Q: What does DFT-PBEsol give for Ge1 Ir1 (P2₁/c)?
A: The elastic-constant Debye temperature T_D is 316.9 K.
When Ge1 Ir1 (orthorhombic MnP-type, Pnma) is measured, the Debye temperature is 158 K (ceramic, calorimetric, low-temperature specific heat fit below 6 K).

Task: estimate the DFT-PBEsol result for Hg2 Mg1 Pb1 S2 Te2 (C2).
Answer: elastic-constant Debye temperature T_D 122.5 K

Q: What does DFT-HSE06 give for Cu1 Sn1 Y2 (P4/mmm)?
A: The elastic-constant Debye temperature T_D is 270.2 K.

Q: What does DFT-r2SCAN give for Ge3SiO8 (C2/m)?
A: The elastic-constant Debye temperature T_D is 847.5 K.

Q: What does DFT-PBEsol give for Ge6 Ta1 W2 (C222)?
A: The elastic-constant Debye temperature T_D is 415.6 K.

Task: estimate the SevenNet-l3i5 (machine-learned potential) result for Au1 Pt3 Ru2 V2 (Fmmm).
Answer: elastic-constant Debye temperature T_D 321.6 K

Q: What does DFT-PBEsol give for K2Li2HfTe4 (C2/m)?
A: The elastic-constant Debye temperature T_D is 191.3 K.

Q: What does DFT-HSE06 give for Ti3InB4 (Pmmm)?
A: The elastic-constant Debye temperature T_D is 766.8 K.

Task: estimate the MACE-MPA-0 (machine-learned potential) result for ZrSc3Au4 (I4mm).
Answer: elastic-constant Debye temperature T_D 228.3 K

Q: What does DFT-PBEsol give for C5 Ta2 Zr3 (C2/m)?
A: The elastic-constant Debye temperature T_D is 658.1 K.

Task: estimate the DFT-PBEsol result for Mo1 Rh2 W1 (P4/mmm).
Answer: elastic-constant Debye temperature T_D 471.3 K

Task: estimate the DFT-PBEsol result for Cu5 Ni5 Ti2 (Pmmm) (1 + 1 superlattice).
Answer: elastic-constant Debye temperature T_D 449.6 K

Task: estimate the DFT (LDA) result for PbSnGePAs (P1).
Answer: elastic-constant Debye temperature T_D 157.4 K

Task: estimate the PET-OMat-S (machine-learned potential) result for Cd4 S3 Te1 (Pmn2₁).
Answer: elastic-constant Debye temperature T_D 198.4 K

Q: What does DFT-PBEsol give for Hg1 Na1 S1 (C2/m) (on the lattice of NaHgSe)?
A: The elastic-constant Debye temperature T_D is 116.9 K.

Q: What does DFT-PBEsol give for Cs1 H4 K3 (I4/mmm)?
A: The elastic-constant Debye temperature T_D is 238.7 K.

Task: estimate the PET-MAD-S 1.6+D3(BJ) (machine-learned potential) result for LaGaTeS (Pm).
Answer: elastic-constant Debye temperature T_D 224.8 K

Q: What does DFT-PBEsol give for Ge2 Pd1 Sr2 (C2/m)?
A: The elastic-constant Debye temperature T_D is 237.2 K.

Q: What does PET-OMat-S (machine-learned potential) give for Be1 Hg1 S2 (Pmn2₁)?
A: The elastic-constant Debye temperature T_D is 286.7 K.

Task: estimate the DFT-PBEsol result for Ag2ZnSiSe4 (Pc).
Answer: elastic-constant Debye temperature T_D 214.1 K

Q: What does DFT-PBEsol give for Cs1 H1 P1 (P1)?
A: The elastic-constant Debye temperature T_D is 105.4 K.

Task: estimate the DFT-PBEsol result for indium bismuthide (InBi) (F4̄3m).
Answer: elastic-constant Debye temperature T_D 139.5 K
As measured, InBi (B10 tetragonal, P4/nmm) has a Debye temperature of 140 K (calorimetric, low-temperature limit).

Task: estimate the DFT-PBEsol result for Al1 Ga2 Hf6 N3 (C2/m).
Answer: elastic-constant Debye temperature T_D 377.0 K

Task: estimate the DFT-PBEsol result for strontium hafnium selenide (SrHfSe₃) (P1̄).
Answer: elastic-constant Debye temperature T_D 185.2 K